First-principles data

[DFT (r2SCAN)] TlLi3P2 (I-42d, no. 122): density = 4.26 g/cm³, energy above competing phases = 48 meV/atom, cohesive energy = 2.79 eV/atom
[DFT (r2SCAN)] Ga2Au (Fm-3m, no. 225): volume = 18.9 Å³ per atom; vs lab value: volume 18.57 Å³/atom (diffraction)
[hybrid DFT (HSE06)] pyroxene ZnCaGe2O6: volume = 12.1 Å³ per atom; vs lab value: volume 12.01 Å³/atom (298 K, diffraction)
[DFT (r2SCAN)] ZnHgK (Pnma, no. 62): formation energy = -0.09 eV per atom
[r2SCAN+rVV10] LiICl2 (R-3m): magnetic moment = 0.00 μB per atom
[DFT (r2SCAN)] V5O11 (C2/m, no. 12): density = 3.63 g/cm³, energy above competing phases = 56 meV/atom, cohesive energy = 5.93 eV/atom, states at Fermi level = 0.23 per eV per atom
[DFT (r2SCAN)] Al6Ni3Si (R-3m, no. 166): formation energy = -0.45 eV per atom
[MACE-MPA-0 (machine-learned potential)] ordered Hf0.5Ti0.5N (P-6m2, no. 187): lowest optical phonon at the zone centre (negative if imaginary) = 179.7 cm⁻¹
[DFT (r2SCAN)] Ni2SmSb2 (P4/nmm, no. 129): formation energy = -0.66 eV per atom
[a fit to the RPA's screening (on r2SCAN's bands)] ordered PbBr0.5Cl1.5 (Pmc2_1, no. 26): inverse range of the screening = 1.19 Å⁻¹
[DFT (PBEsol)] Ir2AgNi (P4/mmm, no. 123): resistivity times mean free path, ρλ (in the basal plane) = 5.061 10⁻¹⁶ Ω m², resistivity times mean free path, ρλ (along c) = 5.792 10⁻¹⁶ Ω m², Poisson's ratio (Hill average) = 0.336, longitudinal speed of sound in a polycrystal = 4.838 km/s, transverse speed of sound in a polycrystal = 2.402 km/s, elastic Debye temperature = 334.7 K
[DFT (PBEsol)] AuK3C14 (P2, no. 3), wavelength: 633, thickness: 10: redness a* = 5, yellowness b* = -9, chroma C* = 10, share of sunlight that a flat surface absorbs = 67 %, transmittance of daylight through a film 10 nm thick = 82 %, width of the hyperbolic range of photon energy = 1.42 eV
[PBE+D3(BJ)] InYCl2 (R3m, no. 160), 2D sheet, 3L: cleavage energy = 0.26 J/m²
[r2SCAN+U] Co2BaO4 (Ima2, no. 46): density = 4.97 g/cm³
[DFT (r2SCAN)] Y2Te4O11 (C2/c): electronic permittivity by r2SCAN = 4.38
[r2SCAN+rVV10] IrBiSe (R3, no. 146): magnetic moment = 0.00 μB per atom